Computed values

Compound  Space group  Case  Method  Remark  Result  measured
AlYO3  P21/m  -  HSE06  doubtful  hole effective mass m$_h$* harmonically averaged over directions 1.659 m_0  -
Mg$_4$Zn$_2$Ga$_5$  P2/m  -  r²SCAN  -  stiffness coefficient c$_{46}$ -0.9 GPa  -
Sr3CaBi6  C2  -  PBEsol  -  volume per atom 33.6 Å^3/atom  -
Hf3Zr3VBi2  P-62m  -  r²SCAN  -  Zr–V nearest-neighbor distance 2.68 angstrom; Hf–V nearest-neighbor distance 3.02 angstrom; Zr–Bi nearest-neighbor distance 3.05 angstrom  -
NiCo$_2$GeSi$_2$  P4mm  -  LDA  doubtful: it includes the strain energy of another functional's geometry  formation energy per atom -0.37 eV per atom  -
NdMn$_6$Ge$_6$  Amm2  -  r²SCAN  -  volume per atom 16.2 Å^3/atom  -
SrAg$_2$GeSe$_2$S$_2$  C2  -  r²SCAN + spin-orbit coupling  The undoped crystal's own electrons and holes change the coefficient by 10 μV/K or more up to 10¹⁸ per cm³ at 900 K, and the second set's often at heavier doping and lower temperature too. Those values hang on the gap, and on giving electrons and holes the same relaxation time. r2SCAN usually makes a gap too narrow. HSE06 gives these bands a gap of 1.09 eV  intrinsic thermopower along the most conductive direction at 300 K -286 μV K⁻¹; intrinsic thermopower along the most conductive direction at 600 K -113 μV K⁻¹; intrinsic thermopower along the most conductive direction at 900 K -60 μV K⁻¹; undoped Seebeck coefficient along the second-best conducting direction at 300 K -81 μV K⁻¹; undoped Seebeck coefficient along the second-best conducting direction at 600 K 1 μV K⁻¹; undoped Seebeck coefficient along the second-best conducting direction at 900 K 25 μV K⁻¹  -
Y$_6$Mg$_3$ZnGa$_2$  Cm  -  r²SCAN  -  formation energy per atom -0.37 eV per atom  -
Ba3InRuIrO9  P63mc  -  r²SCAN  -  highest spin moment in any atom-centred sphere 1.14 μB; min E(other magnetic orders) − min E(altermagnetic orders) -18 meV per magnetic atom  -
NaLi$_2$SbCl$_8$  P$\bar{1}$  -  r²SCAN+rVV10  -  Na-site V$_{zz}$ -1.85 ×10²¹ V/m²; asymmetry parameter η of the Na EFG tensor 0.27; absolute value of eQV_zz/h at the sodium nucleus 4.64 MHz; frequency of the uppermost Na NQR line 2.35 MHz; Li-site V$_{zz}$ -0.115 ×10²¹ V/m²; asymmetry parameter η of the Li EFG tensor 0.60  -
TiSi$_2$O$_6$  C2  -  rSCAN  doubtful  electron effective mass m* 6.87 m_0  -
Ca$_2$Cu$_4$Zn$_3$Al  P$\bar{4}$m2  V$_\text{Ca}^{×}$, 30-atom supercell, elemental reference states  PBEsol  -  defect formation energy 3.14 eV  -
BaPd(IO$_3$)$_4$  P1  using the r²SCAN-relaxed structure  HISS  -  calculated lowest direct bandgap 4.92 eV  band gap 1.97 eV (UV-vis diffuse reflectance)
KRbNa$_2$Se$_2$  P4mm  -  LDA  doubtful: it includes the strain energy of another functional's geometry  formation energy per atom -1.11 eV per atom  -
HfTiNbSn  P4mm  -  HSE06  -  formation energy per atom -0.29 eV per atom  -
WZn$_6$  Fm$\bar{3}$m  -  r²SCAN  -  volume per atom 15.8 Å^3/atom  -
Ca$_4$AgAu$_3$  Pmm2  -  r²SCAN  -  avg. Bader charge (Ca) 1.39 e; avg. Bader charge (Ag) -1.16 e; avg. Bader charge (Au) -1.47 e  -
Y$_5$Ge$_2$O$_{12}$  C2/m  -  PBEsol  -  density of states within about 0.4 eV of the Fermi energy 0.643 states/eV per atom  -
PbCuHgO$_4$  Imma  -  r²SCAN  -  Cu–O nearest-neighbor distance 1.98 angstrom; Pb–O nearest-neighbor distance 2.17 angstrom; Hg–O nearest-neighbor distance 2.24 angstrom  -
YScRuIn  P4mm  -  r²SCAN  -  elastic shear modulus 45.1 GPa; modulus of elasticity in tension 116 GPa; Poisson's coefficient ν 0.29; density 6.84 g/cm^3; bulk modulus (K) 89.1 GPa; universal anisotropy index A^U 0.68  -
Ta$_3$N$_5$ (001) (Cmcm) covered by Ti$_2$AlC (0001) (P6$_3$/mmc)  -  -  r²SCAN+rVV10 with HSE06 band edges  this method failed a lab check: a barrier's change between two metals on one substrate  electron injection barrier 0.01 eV; hole injection barrier 2.23 eV  -
Mg4ZnSe5  R3m  -  a hybrid's calculation of manganese's light (HSE06 ΔSCF on r²SCAN+U's structure, scaled to measurement)  -  emission energy E$_{em}$ of Mn²⁺ 2.206 eV  -
ScMn5Pt6  Cmmm  -  r²SCAN  -  formation energy per atom -0.83 eV per atom  -
AgCd$_2$GaS$_4$  Pmn2$_1$  under uniaxial strain of -1.2% in the [001] direction  HSE06  -  calculated electronic band gap 2.29 eV  unstrained AgCd2GaS4 (Pmn21): band gap 2.28 eV (single crystal, 297 K, optical absorption edge)
a-Hf$_{0.51}$Sc$_{0.49}$O$_{1.755}$  -  -  r²SCAN+rVV10  a learned potential made the glass  Cahill–Pohl κ$_{min}$ at 300 K 1.0 W/mK; Cahill–Pohl κ$_{min}$ in the high-temperature limit 1.2 W/mK; longitudinal acoustic velocity 5.44 km s⁻¹; shear sound velocity 2.82 km s⁻¹  -
vertical MgI$_2$/PtSTe heterostructure of monolayers  -  -  r²SCAN+rVV10 with HSE06 band edges  -  conduction band lineup (MgI$_2$ measured from PtSTe) 1.18 eV  -
AgPO$_2$F$_2$  C2/c  -  r²SCAN  -  hole mass 5° off the bc-plane normal 1.8 m_0; m$_h$* (5° from c) 46 m_0  -
Mg$_5$Ag$_3$(301) surface  I4/mcm  -  r²SCAN  -  surface energy per unit area 0.98 J/m2  -
Sr3ZnSi2  P21/c  -  r²SCAN  -  avg. Bader charge (Sr) 1.37 e; avg. Bader charge (Zn) -0.59 e; avg. Bader charge (Si) -1.76 e  -
SrNi$_2$Al  P6$_3$/mmc  -  r²SCAN  -  Sr-4d N(E$_F$) per eV per Sr atom 0.31; Ni-3d N(E$_F$) per eV per Ni atom 0.56; Al-3p N(E$_F$) per eV per Al atom 0.51  -
R-3m RbLaS2(10-14) on Cmc21 Cs2S3(110)  -  -  r²SCAN+rVV10  -  work of separation per unit area 0.26 J/m2; shortest interatomic distance across the interface 3.08 angstrom; interface dipole Δ 0.44 eV  -
Y$_3$FeAlS$_7$  P6$_3$  -  r²SCAN shifted to the HSE06 gap  -  n$_∞$ 2.38; high-frequency dielectric constant 5.67; refractive index at 589 nm 2.48; birefringence in the long-wavelength limit 0.044; birefringence at 589 nm 0.063; optical absorption edge at 1 μm⁻¹ (direct transitions only) 2.86 eV  -